DFT results

compound  space group  case  measured  method  remark  result
Hf2CrZn  P4/mmm  -  -  DFT (r2SCAN)  -  N_5d(EF) of Hf in states/(eV·Hf atom) 0.68; N_3d(EF) of Cr in states/(eV·Cr atom) 0.95; N_3d(EF) of Zn in states/(eV·Zn atom) 0.017
Tl3Cr2HfS6  C2/m  -  -  DFT (r2SCAN)  -  N_6s(EF) of Tl in states/(eV·Tl atom) 0.029; N_6p(EF) of Tl in states/(eV·Tl atom) 0.50; N_3d(EF) of Cr in states/(eV·Cr atom) 0.12; N_5d(EF) of Hf in states/(eV·Hf atom) 0.046; N_3p(EF) of S in states/(eV·S atom) 0.033
Fm-3m Cu(111) on Pnma LaAsTe(101)  -  -  -  r²SCAN+rVV10  this method failed a lab check: work of separation  W_sep 1.15 J m⁻²
monoclinic Ba2BiTaO6  -  -0.75% uniaxial strain along [001]  -  PET-MAD-S 1.6 (machine-learned potential)  -  cell volume per atom 15.7 Å³/atom
Rb4KI5  Immm  -  -  DFT (r2SCAN)  -  bulk modulus 11 GPa
MnTe (manganese telluride)  F-43m  (100) facet  -  DFT (r2SCAN)  may be polar  surface formation energy 1.40 J m⁻²
K2CuVS4  Fddd  at 300 K  -  r²SCAN+rVV10  -  κL ∥ a (within one 100 nm grain) 1.9 W/(m·K); b-axis lattice thermal conductivity of a single 100 nm grain 0.66 W/(m·K); intragranular κ_lat along the c axis (grain size 100 nm) 0.51 W/(m·K)
BiGeTe3  P-31m  point defect O_Te, in the growth that favours it most  -  r²SCAN+rVV10 with HSE06 band edges  further charges may be stable  E_form (EF at midgap) 1.54 eV
Al2O3  P4/m  -  Al2O3 (hexagonal close-packed oxygen (corundum), R-3c): density = 3.96 g/cm³; Al2O3 (phase not stated): cohesive energy = 3077 kJ/mol (298 K, atomisation enthalpy at 25 C, from thermochemical cycle)  DFT (r2SCAN)  -  density ρ 3.06 g cm⁻³; decomposition energy (negative if stable) 138 meV/atom; cohesive energy (E_coh) 6.31 eV/atom
CaIn2O4 (calcium indate)  Fd-3m  -3.6% biaxial strain in the (001) plane  -  DFT (PBEsol)  -  lowest ω_opt(Γ) (< 0 if imaginary) 82.40 cm⁻¹
RbNi2P4  I4/mmm  (101) facet, no spin  -  DFT (PBEsol)  -  work function Φ 2.96 eV
LaZrCu  Cmcm  -  -  DFT (r2SCAN)  -  interband ε2 at 0.5 eV 71; interband ε2 at 0.75 eV 55; interband ε2 at 1 eV 34; interband ε2 at 1.25 eV 30; interband ε2 at 1.5 eV 28; interband ε2 at 2 eV 22
La8NiAl2  C2/m  -  -  DFT (r2SCAN)  metallic, and in good metals electrons carry most of the heat  Pugh's ductility index (B/G) 2.37; P-wave velocity VP 3.25 km/s; sound velocity vT (shear mode) 1.69 km/s; mean acoustic wave velocity 1.89 km/s; Debye temperature 181 K; minimum lattice thermal conductivity 0.38 W/(m·K)
PKU-5 (Al4B6O15)  -  interstitial Al  -  r²SCAN with HSE06 band edges  further charges may be stable  (−2/−3) CTL above the VBM 7.20 eV; (−2/−3) CTL below the CBM 0.56 eV
GeRuTe  P2_1/c  at 600 K  -  DFT (r2SCAN)  -  lattice component of thermal conductivity (κl) 6.7 W/(m·K); lattice thermal conductivity κl in the absence of isotopic disorder 7.0 W/(m·K); phonon thermal conductivity for a grain size of 100 nm 4.8 W/(m·K); lattice thermal diffusivity 3.2 mm²/s; heat capacity at constant volume (Cv) 2.10 MJ/(m³ K); heat-capacity-weighted anharmonic linewidth (% of frequency) 0.91
MgZr  P-3m1  -  -  DFT (r2SCAN)  -  room-temperature resistivity 48.4 micro-ohm cm
TiW(111) [bcc (111)]/Ta2GaC(0001) stack  -  -  -  r²SCAN+rVV10  -  W_sep 5.07 J m⁻²; shortest interatomic distance across the interface 2.52 Å; contact potential difference Φ(film) − Φ(substrate) -0.58 eV
GeSb2O7  C2/c  -  -  DFT (r2SCAN)  -  calculated electronic band gap 1.52 eV
TlSrUBr6  P-31c  -  -  r²SCAN+U  -  ΔE to next VB (same spin) 0.00 eV; energy offset to the valence-band maximum of the other spin channel 1.85 eV
CrZrSe3  R-3  -  -  r²SCAN with spin–orbit coupling  -  Se orbital moment for magnetization along the c axis 0.003 μ_B; selenium orbital moment m_orb for S ∥ a 0.003 μ_B
YBi2  Pnma  -  -  r²SCAN+rVV10  -  unscreened intraband plasma energy 3.11 eV; minimum unscreened plasma energy over polarizations 2.31 eV; lowest plasmon excitation energy 13.68 eV; solar absorptivity of the opaque material 43 %; luminous transmittance T_lum for a 10 nm thin film 15 %; width of the hyperbolic frequency range 0.00 eV
CuIn5Se8  P-42m  -  CuIn5Se8 (P-42m): band gap = 1.32 eV (film)  hybrid DFT (HSE06)  -  calculated electronic band gap 1.12 eV
Mn3FeB4  Pm  point defect Cr_Fe, 1 in 4  -  DFT (PBEsol)  -  cell parameter a 4.058 Å; b 2.955 Å; lattice parameter c 5.361 Å; mean dopant–neighbour distance over the 7 closest atoms 2.153 Å; relative change in mean atomic volume 0.366 %
Fe7Ga  I4/mmm  -  -  DFT (r2SCAN)  -  magnetization M 2.23 μB per atom